Simulation summary

Calculations on tetragonal Ru2NbSn (I4/mmm, tetragonal) with r2SCAN yield a ρ of 10.71 g/cm^3, an E_hull (compound itself excluded from the hull) of 21 meV atom⁻¹, a cohesive energy Ec of 5.89 eV/atom and a density of states at the Fermi level of 0.42 per eV per atom.
Calculations on GdSc2B6 (P6/mmm) with r2SCAN yield a formation energy of -0.8 eV/atom.
Calculations on orthorhombic Ba3Zr2S7 (Cmcm, orthorhombic) with r²SCAN+rVV10 yield a calculated Eg of 1.1 eV. In experiments on Ba3Zr2S7 (P42/mnm), the band gap is 1.28 eV (single crystal, 295 K, photoluminescence peak).
With r2SCAN, we obtain for cubic PaScOs2 (Fm-3m, cubic) a magnetization M of 0.0 μB/atom.
Calculations on orthorhombic La2IO6Cl (P2_12_12, orthorhombic) with r2SCAN yield a formation energy of -2.2 eV/atom.
Calculations on monoclinic CdZnGe2O6 (C2/c, monoclinic) with HSE06 yield a calculated Eg of 3.5 eV.
With r2SCAN, we obtain for trigonal Mn2Se3 (P-3m1, trigonal) a ρ of 5.30 g/cm^3, an E_hull (compound itself excluded from the hull) of 38 meV atom⁻¹, a cohesive energy Ec of 3.55 eV/atom and a density of states at the Fermi level of 0.21 per eV per atom.
With LDA, we obtain for B2AsSb (R3m) (at 8 GPa) a conduction-band effective mass of 0.30 m0.
Calculations on monoclinic NaMo2S4 (C2/m, monoclinic) with PBEsol yield a formation energy of -1.0 eV/atom.
Calculations on orthorhombic Zn2GaAsTe2 (Imm2, orthorhombic) with DD-RSH-CAM with spin-orbit coupling yield a calculated Eg of 1.6 eV.
With PET-OMAD-S (machine-learned potential), we obtain for hexagonal KHgAs (P6_3/mmc, hexagonal) an elastic modulus C44 of 10.87 GPa, a Poisson's ratio (Hill) of 0.250, a longitudinal sound velocity vl (polycrystalline) of 2.966 km/s, a vt (polycrystal) of 1.712 km/s and a Debye temperature from elastic wave velocities of 183.4 K.
With PBE, we obtain for monoclinic Mo2Ni7Zn (C2/m, monoclinic) a relative excess of the density of states just below the Fermi level over that just above of -12 % and a density of states on the low-DOS side of the Fermi energy of 0.67 per eV per atom.
With PBE, we obtain for PbI2 (P63mc) a ρ of 5.16 g/cm^3, an E_hull (compound itself excluded from the hull) of -674 meV atom⁻¹ and a cohesive energy Ec of 2.53 eV/atom. When PbI2 (2H, P-3m1) is measured, the density is 6.16 g/cm³. When PbI2 (P-3m1) is measured, the cohesive energy is 140.5 kcal/mol, or 2.031 eV per atom (298 K).
Calculations on monoclinic RbNaGa2H4 (P2_1/m, monoclinic) with HSE06 yield a calculated minimum direct band gap of 1.71 eV.
With r²SCAN+rVV10, we obtain for tetragonal Co2(AsO4)F (I4_1/amd, tetragonal) a ρ of 4.74 g/cm^3, an E_hull (compound itself excluded from the hull) of 26 meV atom⁻¹ and a cohesive energy Ec of 4.68 eV/atom.
With r2SCAN, we obtain for ZnAl (Fd-3m) (remark: doubtful) a DOS near EF (about ±0.2 eV) of 0.339 states/eV per atom.
Calculations on K4Li4TeS3 (I4mm) with PBEsol yield a Hill shear modulus of 16.15 GPa, a Hill-averaged Young's modulus of 40.15 GPa, an ω_max(Γ) of the simulation cell of 416.9 1/cm, a mixing energy relative to KLiTe and KLiS in the P4/nmm structure of 27.62 meV atom⁻¹, a Poisson's ratio (Hill) of 0.243 and a longitudinal sound velocity vl (polycrystalline) of 4.420 km/s.
With PBEsol+DMFT at 600 K with a fixed double counting, we obtain for hexagonal Mn3Cu3SiAs2 (P-62m, hexagonal) (double counting: fixed, kelvin: 600) a proportion of states on the magnetic ions at the poorer edge of the DMFT band gap, defined as 0 if the gap is absent or set by a broad band of 0.0 %.
With LDA, we obtain for tetragonal LaPdInO4 (I4mm, tetragonal) (remark: doubtful) a DOS near EF (about ±0.2 eV) of 0.120 states/eV per atom.
Calculations on hexagonal CsLi2W3O9 (P6/mmm, hexagonal) with r2SCAN yield a ρ of 7.27 g/cm^3, an E_hull (compound itself excluded from the hull) of 79 meV atom⁻¹, a cohesive energy Ec of 5.82 eV/atom and a density of states at the Fermi level of 0.47 per eV per atom.
Calculations on rhombohedral VF3 (R-3c, rhombohedral) with r²SCAN+rVV10 yield a formation energy of -3.3 eV/atom. As measured, it has a formation enthalpy of -319 kcal/mol (298 K).
With r2SCAN, we obtain for anti-CdI2-type Ag2F (uniaxial strain ∥ [1-100]: +1%) a minimum optical phonon frequency ω_min at the Γ point (imaginary modes negative) of 79.09 1/cm.
Calculations on Ba3N (P63/mcm) with r²SCAN+rVV10 yield a formation energy of -0.5 eV/atom.
Calculations on trigonal Al2PAs (P3m1, trigonal) (-2.4% equibiaxial strain in (11-20)) with HSE06 yield a calculated minimum vertical band gap of 2.475 eV.
With PBEsol, we obtain for cubic V (Im-3m, cubic) (12 GPa) a length of lattice vector a of 2.905 angstrom, a ρ of 6.900 g/cm^3, a mean nearest-neighbour (NN) spacing of 2.516 angstrom, a shortest V nearest-neighbour distance of 2.516 angstrom, a largest V–ligand distance in the first coordination shell of 2.516 angstrom and a volume change of -5.386 %. As measured, V (bc cubic, Im-3m) at ambient pressure has a density of 6 g/cm³ (293 K). As measured, V (bcc, Im-3m) at ambient pressure has a = 3.04 Å (298 K).
With LDA, we obtain for cubic NaSbF6 (Fm-3m, cubic) (6 GPa) a volume of 15 Å^3/atom. Experimentally, NaSbF6 (Fm-3m) at ambient pressure has a volume of 17.13 Å³/atom (diffraction).
With SCC-DFTB (tight binding), we obtain for hcp Ag (P63/mmc) (+3% uniaxial strain along [1-100]) a minimum optical phonon frequency ω_min at the Γ point (imaginary modes negative) of 38.03 1/cm.
Calculations on CuI (dopant: Na, doping density: 10^18/cm³, growth: 250 °C at anion share 0.9) with HSE (33% exact exchange) with PBEsol spin-orbit shift yield an EA − EV of 0.150 eV.
With PBEsol with the coupling to phonons, we obtain for tetragonal TlCu4Se3 (P4/mmm, tetragonal) an electronic specific heat coefficient γ of 8.38 mJ/(mol K²).
With r2SCAN, we obtain for rhombohedral Li4Au2InSn (R3m, rhombohedral) a smallest principal value of ħω_p of 6.16 eV, an integrated solar absorptance A_sol of an optically flat surface of 24 %, a plasmonic quality factor −ε1/ε2 at 633 nm of 3.59, a reflectance R at λ = 633 nm of 86 %, a luminous transmittance in daylight (10 nm film) of 69 % and a reflectivity difference ΔR between polarisations at λ = 633 nm of 2 points.
With EAM (force field), we obtain for AgCuAl (P3m1) a minimum optical phonon frequency ω_min at the Γ point (imaginary modes negative) of 77.65 1/cm.
With PET-OMat-S (machine-learned potential), we obtain for trigonal Rh2PtNi (P3m1, trigonal) a minimum optical phonon frequency ω_min at the Γ point (imaginary modes negative) of 65.50 1/cm.